Eu2IrH5 (space group I4mm) was studied in r²SCAN, where its maximum on-site magnetic moment equals 6.75 μB, its magnetic polarization J equals 1.55 T and its energy advantage of parallel spin alignment over the best alternative arrangement equals 9 meV per magnetic atom.
Within r²SCAN, Cs5K2Pb8 (space group R-3m) is found to have a maximum on-site magnetic moment of 0.05 μB, a magnetic polarization J of 0.01 T, an abs(P(E_F)) of 50 % and an energy advantage of parallel spin alignment over the best alternative arrangement of 3 meV per magnetic atom.
Within HSE, BaRu2O6 (space group P-31m) is found to have a maximum on-site magnetic moment of 1.54 μB, a magnetic polarization J of 0.00 T and an energy advantage of parallel spin alignment over the best alternative arrangement of -168 meV per magnetic atom.
Within r²SCAN, CaY2Pd (space group Cmcm) is found to have a maximum on-site magnetic moment of 0.17 μB, a magnetic polarization J of 0.13 T and an abs(P(E_F)) of 9 %.
Within r2SCAN+rVV10, BiSbU2 (space group R-3m) (remark: the magnetic order is undecided) is found to have a maximum on-site magnetic moment of 2.67 μB, a magnetic polarization J of 0.00 T, an abs(P(E_F)) of 0.0 % and an energy advantage of parallel spin alignment over the best alternative arrangement of 0.0 meV per magnetic atom.
Within GGA-PBE, B2Fe3Lu (space group P6/mmm) is found to have a maximum on-site magnetic moment of 1.27 μB, a magnetic polarization J of 0.62 T, an abs(P(E_F)) of 55 % and an energy advantage of parallel spin alignment over the best alternative arrangement of 21 meV per magnetic atom.
Na2Fe3O5 (space group P-3m1) was studied in PBE+U (remark: the magnetic order is undecided), where its maximum on-site magnetic moment equals 3.95 μB, its magnetic polarization J equals 0.45 T, its abs(P(E_F)) equals 58 % and its energy advantage of parallel spin alignment over the best alternative arrangement equals -25 meV per magnetic atom.
As2CoO4 (space group P21) was studied in r2SCAN+U, where its maximum on-site magnetic moment equals 2.51 μB, its magnetic polarization J equals 0.00 T and its energy advantage of parallel spin alignment over the best alternative arrangement equals -26 meV per magnetic atom.
Within r2SCAN+U, Mo2NaO8V (space group P2) is found to have a maximum on-site magnetic moment of 1.44 μB, a magnetic polarization J of 0.00 T and an energy advantage of parallel spin alignment over the best alternative arrangement of -5 meV per magnetic atom.
CrNa2O6Os (space group Fm-3m) was studied in r²SCAN, where its maximum on-site magnetic moment equals 1.96 μB, its magnetic polarization J equals 0.21 T, its abs(P(E_F)) equals 19 % and its energy advantage of parallel spin alignment over the best alternative arrangement equals 15 meV per magnetic atom.
Within GGA-PBE, N6Pa3U (space group P2/m) is found to have a maximum on-site magnetic moment of 0.83 μB, a magnetic polarization J of 0.00 T, an abs(P(E_F)) of 0.0 % and an energy advantage of parallel spin alignment over the best alternative arrangement of -18 meV per magnetic atom.
L21 Ir2MnSi was studied in GGA-PBE, where its maximum on-site magnetic moment equals 3.59 μB, its magnetic polarization J equals 1.06 T, its abs(P(E_F)) equals 84 % and its energy advantage of parallel spin alignment over the best alternative arrangement equals 18 meV per magnetic atom.
MnRu2Zr (space group Fm-3m) was studied in r²SCAN, where its maximum on-site magnetic moment equals 3.79 μB, its magnetic polarization J equals 0.00 T, its abs(P(E_F)) equals 0.0 % and its energy advantage of parallel spin alignment over the best alternative arrangement equals -40.9 meV per magnetic atom.
Within r2SCAN+rVV10, Cl2V (space group Pmmn) is found to have a maximum on-site magnetic moment of 2.33 μB, a magnetic polarization J of 0.00 T and an energy advantage of parallel spin alignment over the best alternative arrangement of -124 meV per magnetic atom.
MnO2Rb (space group Cmcm) was studied in r2SCAN+rVV10, where its maximum on-site magnetic moment equals 3.06 μB, its magnetic polarization J equals 0.00 T and its energy advantage of parallel spin alignment over the best alternative arrangement equals -78.5 meV per magnetic atom.
Within r²SCAN, C2NiU (space group P4/nmm) is found to have a maximum on-site magnetic moment of 1.01 μB, a magnetic polarization J of 0.47 T and an abs(P(E_F)) of 38 %.
CoMgO2 (space group Fd-3m) was studied in r2SCAN+U, where its maximum on-site magnetic moment equals 2.62 μB, its magnetic polarization J equals 0.92 T and its energy advantage of parallel spin alignment over the best alternative arrangement equals 2 meV per magnetic atom.
Within GGA-PBEsol, Sr2MnWO6 (space group P21/c) is found to have a maximum on-site magnetic moment of 3.89 μB, a magnetic polarization J of 0.00 T and an energy advantage of parallel spin alignment over the best alternative arrangement of -49 meV per magnetic atom. Measurements on Sr2MnWO6 (P21/c) find an ordered moment of 4.54 μB (for Mn, 2.4 K, neutron powder diffraction).
Ca3FeRhO6 (space group R-3c) was studied in r2SCAN+U (remark: the magnetic order is undecided), where its maximum on-site magnetic moment equals 3.94 μB.
CeNi2Si (space group R-3m) was studied in r²SCAN, where its maximum on-site magnetic moment equals 0.80 μB, its magnetic polarization J equals 0.00 T, its abs(P(E_F)) equals 0.0 % and its energy advantage of parallel spin alignment over the best alternative arrangement equals -4.9 meV per magnetic atom.
BaBi2MgMn (space group Pnma) was studied in r²SCAN, where its maximum on-site magnetic moment equals 4.28 μB, its magnetic polarization J equals 0.00 T and its energy advantage of parallel spin alignment over the best alternative arrangement equals -174 meV per magnetic atom.
Within r²SCAN, EuNbO6Ta2 (space group Immm) is found to have a maximum on-site magnetic moment of 6.60 μB, a magnetic polarization J of 0.65 T, an abs(P(E_F)) of 33 % and an energy advantage of parallel spin alignment over the best alternative arrangement of 13 meV per magnetic atom.
Within r2SCAN+U, AgCl6KMn (space group I-4) is found to have a maximum on-site magnetic moment of 3.77 μB, a magnetic polarization J of 0.00 T, an abs(P(E_F)) of 0.0 % and an energy advantage of parallel spin alignment over the best alternative arrangement of -5 meV per magnetic atom.
Within GGA-PBE, orthorhombic perovskite LaMnO3 is found to have a maximum on-site magnetic moment of 3.28 μB, a magnetic polarization J of 0.76 T, an abs(P(E_F)) of 96 % and an energy advantage of parallel spin alignment over the best alternative arrangement of 7 meV per magnetic atom. In experiments on it, the ordered moment is 3.87 μB (orthorhombic, for Mn).